First-principles data

PBEsol gives half-Heusler LiMgSb (F-43m) a total magnetic moment per atom of 0.0 Bohr magnetons per atom. r2SCAN+U predicts that CsNi3F12 (P-1) has a total magnetic moment per atom of 0.1 Bohr magnetons per atom. r2SCAN+U predicts that LiV2Cl5 (C2221) has a total magnetic moment per atom of 0.0 Bohr magnetons per atom. r2SCAN gives filled skutterudite CaOs4Sb12 a total magnetic moment per atom of 0.0 Bohr magnetons per atom. r2SCAN gives CsGaO2 (Ima2) a total magnetic moment per atom of 0.0 Bohr magnetons per atom. r2SCAN+U gives La2NiRhO6 (P21/c) a total magnetic moment per atom of 0.0 Bohr magnetons per atom. PBE predicts that MnFeB2 (P21/m) has a total magnetic moment per atom of 0.8 Bohr magnetons per atom. Experimentally, MnFeB2 (alloy, Pnma) has a saturation moment per atom of 0.6816 μB (magnetometry). r2SCAN+rVV10 gives LN (Cmcm) a total magnetic moment per atom of 0.0 Bohr magnetons per atom. r2SCAN gives LaGd3O4Cl4 (Amm2) (remark: the magnetic order is undecided) a total magnetic moment per atom of 0.0 Bohr magnetons per atom. r2SCAN gives B2Te2O7 (C2) a total magnetic moment per atom of 0.0 Bohr magnetons per atom. r2SCAN predicts that Mn3SnC (Pm-3m) has a total magnetic moment per atom of 0.0 Bohr magnetons per atom. When it is measured, the saturation moment per atom is 0.234 μB (cubic antiperovskite, powder, 5 K, SQUID magnetization). r2SCAN predicts that RuIr2Be (P4/mmm) has a total magnetic moment per atom of 0.0 Bohr magnetons per atom. r2SCAN+rVV10 gives CuHgGaI6 (C2) a total magnetic moment per atom of 0.0 Bohr magnetons per atom. r2SCAN gives Si4BC4P (R3m) a total magnetic moment per atom of 0.0 Bohr magnetons per atom. HSE06 gives copper(I) borate (R32) a total magnetic moment per atom of 0.0 Bohr magnetons per atom. r2SCAN+rVV10 gives MgHgBr2 (R-3m) a total magnetic moment per atom of 0.0 Bohr magnetons per atom.